Q: What unit-cell volume has been measured for SbMo2S2 (P21/m, Z = 2, diffraction)?
A: 186.8 Å³, or 18.68 Å³ per atom.